Computed values

Tl3TaTe4 (I-43m); HSE06 (remark: without LO-TO splitting); highest Γ-point phonon frequency 221 cm-1
MgCdHg₂Se₄ (P1̄, No. 2); LC-ωPBE; computed band-gap energy 6.62 eV
L12 UTl₃; r2SCAN; U 6d partial density of states at the Fermi level per eV per U atom 0.64; U 5f partial density of states at the Fermi level per eV per U atom 0.72; Tl 6s partial density of states at the Fermi level per eV per Tl atom 0.074; Tl 6p partial density of states at the Fermi level per eV per Tl atom 0.27
hP12-tungsten diboride; Ziman's formula (on r2SCAN's electron-phonon coupling, with PBEsol's spin-orbit correction); d ln ρe-ph/dT at T = 300 K (r2SCAN, SOC-corrected where applicable) 0.433 % per K
RbOsF6 (R-3m); HSE06; computed band-gap energy 3.83 eV
LiMn₅Cl₁₂ (C2/m, No. 12); r2SCAN+U+rVV10; depth of the opposite-spin VBM below the overall VBM 1.08 eV; spin splitting between the conduction band edges 3.51 eV
Ga₂TeSe₄ (I4/m, No. 87); GLLB-SC; hole effective mass (harmonic mean over directions) 1.219 m_0
Sc₄OsCu₂Ga (R3̄m, No. 166); r2SCAN; shortest Sc–Os bond length 2.73 Å; shortest Sc–Cu bond length 2.76 Å; shortest Sc–Ga bond length 2.85 Å
CoNi3Si4 (Pmc21); LDA; density of states N(E) averaged over approximately EF ± 0.4 eV 0.286 states/eV per atom
NaLiTe (P4/nmm, No. 129); r2SCAN; cell volume per atom 25.0 Å^3/atom; vs expt.: NaLiTe (Pnma): volume 25.07 Å³/atom (diffraction)
La₂CoRuSi₂ (P4̄m2, No. 115); r2SCAN; interband ε2 at 0.5 eV 40; interband ε2 at 0.75 eV 24; interband ε2 at 1 eV 32; interband ε2 at 1.25 eV 28; interband ε2 at 1.5 eV 22; interband ε2 at 2 eV 17
MgPt15Zn4 (P4/mmm); r2SCAN; reflectivity for light of wavelength 450 nm 63 %; reflectivity for light of wavelength 550 nm 68 %; reflectivity for light of wavelength 633 nm 62 %; reflectivity for light of wavelength 650 nm 63 %
AgRhSe2 (R-3m); HSE06 with spin–orbit coupling; Seebeck coefficient S of the undoped material at 600 K -498 μV K⁻¹; Seebeck coefficient S of the undoped material at 900 K -379 μV K⁻¹
orthorhombic thallium monoiodide (010) surface, outermost layer Tl, subsurface I, from the bulk band edges; r2SCAN+rVV10; surface electron affinity 2.89 eV; vs expt.: TlI (Cmcm): surface electron affinity 3 eV
Li2VOF4 (Cc); r2SCAN+U; me*[001] 1.6 m_0; conduction-band effective mass along b 16 m_0
Ba2As (I4/mmm), P substituting for As, 1 in 10; LDA (remark: doubtful: it includes the strain energy of another functional's geometry); energy of substitution 0.30 eV